Computed values

Ba2Fe2OSe2F2 in I4/mmm, tetragonal by HSE06 → high-frequency relative permittivity 4.70, index of refraction 2.17, birefringence 0.230, electronic zero-frequency reflectivity R(0) 0.136, electronic polarizability αe 22.7 Å³ per formula unit
AgSb(SO4)2 in R-3, rhombohedral by r2SCAN → elastic stiffness constant C11 75.3 GPa, elastic stiffness constant C12 49.9 GPa, elastic stiffness constant C13 33.9 GPa, elastic stiffness constant C33 46.2 GPa, elastic stiffness constant C44 27.1 GPa, elastic stiffness constant C14 2.8 GPa
ZnTa2O6 in Pbcn by r2SCAN → bulk modulus divided by modulus of rigidity 2.56, speed of sound (longitudinal) 5.70 km/s, shear wave velocity 2.89 km/s, average speed of sound 3.24 km/s, Debye temperature 429 K, theoretical minimum κL 1.3 W/mK
B8 BaO, under uniaxial strain of -1.2% in the [1-100] direction by PBEsol → min. optical phonon freq. at Γ (imag. as negative) 82.01 cm-1, average electronic part of the relative permittivity 4.671, directionally averaged long-wavelength refractive index 2.161; vs experimental value: unstrained BaO (Fm-3m): electronic permittivity = 3.83, refractive index = 1.98 (at 589 nm, made by fusion)
ScZrGe4 in Amm2, orthorhombic by r2SCAN → first-neighbor distance r(Ge–Ge) 2.54 angstrom, dNN(Sc–Ge) 2.78 angstrom, dNN(Zr–Ge) 2.79 angstrom
NaLi3SiO4 in I41/a, Na vacancy by DD-RSH-CAM (remark: further charges may be stable) → (0/-) CTL above the VBM 2.47 eV, (0/-) CTL below the CBM 6.76 eV
CoMnN2 in R-3m, rhombohedral, (11-26)-oriented surface by r2SCAN → electron work function 5.46 eV
amorphous indium-gallium-zinc-oxygen (14.3 at.% In, 14.3 at.% Ga, 14.3 at.% Zn and 57.1 at.% O), Tl(Ga) by HSE06 (remark: this method failed its lab check; a learned potential made the glass) → standard deviation of the (+1/0) trap level above EV among sites 0.23 eV
amorphous Si–Sb–Se (15 at.% Si, 30 at.% Sb and 55 at.% Se) by r²SCAN+rVV10 (remark: a learned potential made the glass; its conductivities tend to be high) → κ_min (Cahill-Pohl, 300 K) 0.27 W/mK, Cahill-Pohl minimum thermal conductivity at high temperature 0.27 W/mK, longitudinal wave velocity 2.33 km/s, transverse speed of sound 1.27 km/s
BaPt2Si2 in C2/m by r2SCAN → interband contribution to ε2 at 3 eV 8.7, interband contribution to ε2 at 5 eV 6.5
Pd3Au4 in Immm, orthorhombic by WC → density of states within about 0.2 eV of the Fermi energy 0.447 states/eV per atom
K2RhF6 in P-3m1, trigonal by r2SCAN → slope of Eg versus pressure -16.9 meV/GPa, theoretical slope of Eg versus the natural logarithm of volume 0.56 eV, theoretical change in the smallest direct energy gap per unit volumetric strain 0.30 eV, d ln M/d ln V 0.05, modulus of hydrostatic compression 32.9 GPa
MoO3 in P4/nmm by r2SCAN → modulus of rigidity 72.9 GPa, Young's modulus E 178 GPa, lateral contraction ratio ν 0.22, density 4.20 g/cm3, modulus of hydrostatic compression 79.4 GPa, universal anisotropy index A^U 4.1; vs experimental value: MoO3 (orthorhombic, Pnma): density = 4.69 g/cm³
NbCoRhPt in Pmmm, orthorhombic by r2SCAN → maximum spin moment within an atomic sphere 1.65 μ_B
MgNiGa4O8 in R3m, rhombohedral by r²SCAN+U → elastic stiffness constant C11 336 GPa, elastic stiffness constant C12 136 GPa, elastic stiffness constant C13 117 GPa, elastic stiffness constant C33 335 GPa, elastic stiffness constant C44 73.7 GPa, elastic stiffness constant C14 28.5 GPa
Ba2Ag5YSe5S in Cm, monoclinic by PBEsol (remark: without LO-TO splitting) → maximum zone-center phonon frequency (no LO-TO splitting) 242 cm-1
BaPdH2Cl8 in P-1, triclinic by r²SCAN+SOC → spin splitting ΔEVB 0.00 meV, linear-in-k valence-band spin-splitting parameter 0.00 eV Å, conduction-band spin splitting Δc 0.00 meV, conduction-band spin-splitting constant α 0.00 eV Å
Pb6LaO7Br in Cmcm, orthorhombic by r2SCAN → r²SCAN bandgap excluding SOC 2.23 eV
AlGaN2(000-1) contacted by ZrNi2Si2 by r²SCAN with HSE06 band edges (remark: this method failed its lab check) → Schottky barrier Φn 0.94 eV, Schottky barrier Φp 3.24 eV
Zr5CdPb3 in P63/mcm, neutral Cd-on-Pb antisite, 36-atom cell, from the pure elements by OFR2 (remark: doubtful: it includes the strain energy of another functional's geometry) → defect formation enthalpy ΔHf 0.99 eV
UAsTe in I4/mmm, tetragonal, (001)-oriented surface, Te termination above U by r2SCAN → site-projected magnetic moment of the outermost U atoms 2.30 μ_B
MgCrSiO5 in C2/c, monoclinic by r²SCAN+U → absolute value of eQV_zz/h at the chromium nucleus 19.7 MHz, highest NQR transition frequency for Cr 10.9 MHz, electric field gradient Vzz at Si 1.45 ×10²¹ V/m², Si quadrupolar asymmetry parameter ηQ 0.34
La2InTe in P4/mmm, tetragonal by r²SCAN+rVV10 → net spin moment 0.00 μ_B/atom
Ca2YInO in P4/mmm, tetragonal by r2SCAN → spectral position of the reflectivity minimum 400 nm, reflectance at the dip 38 %
C8H8Cl2CoN4S2 in C2/c, monoclinic by r²SCAN+rVV10 → electron effective mass m* 4.10 m0
AgGaTe3 in C2/c by r²SCAN+rVV10 shifted to the HSE06 gap → theoretical absorption onset relative to the band gap 0.09 eV, direct absorption onset at α = 10 μm⁻¹ 0.77 eV, direct optical absorption coefficient α at λ = 589 nm 43 per μm, ideal PCE at 0.5 μm absorber thickness (direct transitions only) 9.1 %
P4/mmm SrNb4O6(001) on I4/mmm Sr2ZnN2(001) by r²SCAN+rVV10 with HSE06 band edges (remark: this method failed a lab check: a barrier's change between two metals on one substrate) → Schottky barrier Φn 0.18 eV, Schottky barrier Φp 1.44 eV
Ca2Hf7O16 in R-3, rhombohedral by PBE0, of the electrons alone, at long wavelengths → birefringence 0.015, index of refraction 1.994
Cu3VTe3S in R3m, rhombohedral, vanadium on the Cu site by r²SCAN with HSE06 band edges → number of unpaired electrons in the +1 charge state 3
SrEu2UO6 in P21/c, monoclinic by r2SCAN → electric field gradient Vzz at Sr -7.54 ×10²¹ V/m², Sr quadrupolar asymmetry parameter ηQ 0.84, absolute value of eQV_zz/h at the strontium nucleus 55.6 MHz, highest NQR transition frequency for Sr 8.72 MHz
BaZrF6 in Cmme, orthorhombic, Er(Ba) by r²SCAN with HSE06 band edges (remark: further charges may be stable) → number of unpaired non-4f electrons (q = +1) 0.00, number of unpaired non-4f electrons (q = 0) 1
BaS2 in Immm, +2.4% biaxial strain in the (010) plane by HSE06 → theoretical energy gap 2.08 eV; vs experimental value: BaS2 (C2/c): optical gap = 2.7 eV (give or take 0.1, taken as an indirect gap, at room temperature, from a Tauc plot of transmittance, on a polycrystalline film)